Simulation summary

Q: What does r²SCAN+rVV10 with HSE06 band edges give for interstitial H in In3AlSb4 (I-42m) (in the growth that favours it most)?
A: The E_form (E_F at midgap) is 1.83 eV.

Task: estimate the the study of a defect (r²SCAN, against HSE06's band edges, with one trapped carrier's self-interaction removed) result for Zn on the Al site in GaAl7N8 (gallium aluminum nitride) (Cm).
Answer: defect formation energy at mid-gap under the most favorable growth conditions 1.22 eV

Q: What does r2SCAN meta-GGA give for beta-Be(OH)2?
A: The Fröhlich α (electrons) is 1.67, the e⁻ polaron binding energy is 191 meV, the effective mass of the electron polaron is 0.74 m_0, the α_h is 4.51 and the mean polar LO phonon energy is 112 meV.

Task: estimate the r²SCAN+U result for MoP3O9 (Cc).
Answer: elastic constant C11 109 GPa, elastic constant C12 32.7 GPa, elastic constant C13 20.5 GPa, elastic constant C22 96.3 GPa, elastic constant C23 36.5 GPa and elastic constant C33 74.2 GPa

Task: estimate the r²SCAN+rVV10 result for Ta2IrTe6 (C2/m).
Answer: lightness (L*) 64, a* value 1, b* coordinate in CIELAB colour space -4 and chroma (C*_ab) 4

Q: What does Stillinger-Weber (force field) give for Zn5SSe3Te (R3m)?
A: The elastic modulus C44 is 26.87 GPa, the Voigt-Reuss-Hill Poisson ratio ν_VRH is 0.319, the longitudinal wave speed c_L in a polycrystal is 4.944 km/s, the transverse sound velocity v_t of the polycrystalline aggregate is 2.548 km/s and the elastic Debye temperature θ_D is 296.5 K.

Task: estimate the r²SCAN+rVV10 with HSE06 band edges result for monolayer GeS on NbN(100) (remark: the sheet didn't stay whole; this method failed a lab check: a barrier's change between two contacts, against spectra).
Answer: φ_Bn 0.629 eV and φ_Bp 1.77 eV

Task: estimate the r²SCAN+U result for MnTi2GeO6 (R3) (at 300 K).
Answer: frequency at 50% cumulative lattice thermal conductivity 66 cm⁻¹ and frequency at 90% cumulative lattice thermal conductivity 264 cm⁻¹

Task: estimate the LAK result for Li2O (lithium oxide) (Fm-3m).
Answer: G_iso 73.3 GPa, orientation-averaged Young's modulus 173 GPa, elastic modulus C11 223 GPa, elastic modulus C12 22.0 GPa and elastic modulus C13 22.0 GPa
Experimentally, it has a Young's modulus of 140 GPa (ceramic), a C11 of 216 GPa and a C12 of 21.5 GPa (300 K, inelastic neutron scattering).

Q: What does r²SCAN and HSE06 give for La6FeSn2S14 (lanthanum iron tin sulfide) (P3) (remark: signs depend on the cell's orientation)?
A: The piezoelectric stress coefficient e11 is 0.01 C/m2, the piezoelectric stress coefficient e14 is -0.02 C/m2, the piezoelectric stress coefficient e15 is 0.10 C/m2, the piezoelectric stress coefficient e22 is 0.03 C/m2, the piezoelectric stress coefficient e31 is 0.55 C/m2 and the piezoelectric stress coefficient e33 is -1.33 C/m2.

Task: estimate the r²SCAN+rVV10 result for Cs3CePa3Se8 (cesium cerium protactinium selenide) (R-3m).
Answer: formation energy -1.68 eV/atom

Task: estimate the r2SCAN meta-GGA result for Fe5CoGe6 (P2/m).
Answer: average Bader charge of Fe 0.16 e, average Bader charge of Co -0.15 e and average Bader charge of Ge -0.11 e

Q: What does PET-OMAD-S (machine-learned potential) give for the (100) surface plane of YZrAs (yttrium zirconium arsenide) (I4/mmm) (8.1-Å-thick slab)?
A: The surface formation energy is 1.42 J/m2.

Task: estimate the r2SCAN meta-GGA result for TlF3 (thallium fluoride) (Pnma).
Answer: nearest-neighbour Tl–F distance 2.14 Å

Q: What does r2SCAN meta-GGA give for the 99Ru Mössbauer effect in Zr4Ru7Ge6 (zirconium ruthenium germanide) (Im-3m)?
A: The mean isomer shift δ with respect to metallic ruthenium is -0.29 mm/s.

Task: estimate the DFT-LDA result for a sheet of VTeI (P21/m) (1 layer) (remark: doubtful: it includes the strain energy of another functional's geometry).
Answer: formation energy -0.43 eV/atom

Task: estimate the r2SCAN meta-GGA result for intermetallic VWCr14 (Cmmm).
Answer: average Bader charge of V 0.59 e, average Bader charge of W -0.83 e and average Bader charge of Cr 0.02 e

Task: estimate the r2SCAN meta-GGA result for Au2InSb (gold indium antimonide) (P-6m2).
Answer: formation energy -0.17 eV/atom

Task: estimate the r2SCAN meta-GGA result for NbAlB4 (niobium aluminum boride) (P6/mmm).
Answer: Al quadrupolar coupling magnitude 2.96 MHz, highest NQR transition frequency for Al 0.887 MHz, principal EFG component V_zz at the B site 0.66 ×10²¹ V/m², η of the EFG at B 0.00, B quadrupolar coupling magnitude 0.646 MHz and highest NQR transition frequency for B 0.323 MHz

Q: What does r2SCAN meta-GGA give for clinoatacamite Cu2(OH)3Cl?
A: The m_e* at 22° from the (100) plane normal is 18 m_0, the m_e* along b is 28 m_0 and the conduction-band effective mass at 2° from [10−1] is 33 m_0.

Task: estimate the DFT (PBEsol) result for Ba3Lu2O7 (I4/mmm).
Answer: formation energy -2.82 eV/atom

Q: What does r²SCAN+rVV10 give for In4Se (indium selenide) (I4/m) (remark: elastically unstable)?
A: The elastic constant C16 is 1.6 GPa.

Task: estimate the r²SCAN+U+rVV10 result for LiTlMnCl6 (lithium thallium manganese chloride) (P312).
Answer: nearest-neighbour Li–Cl distance 2.52 Å, nearest-neighbour Mn–Cl distance 2.52 Å and nearest-neighbour Tl–Cl distance 2.62 Å

Q: What does r2SCAN meta-GGA give for BaAlF6 (barium aluminum fluoride) (R-3m)?
A: The DOS at the Fermi level is 0.45 per eV per atom.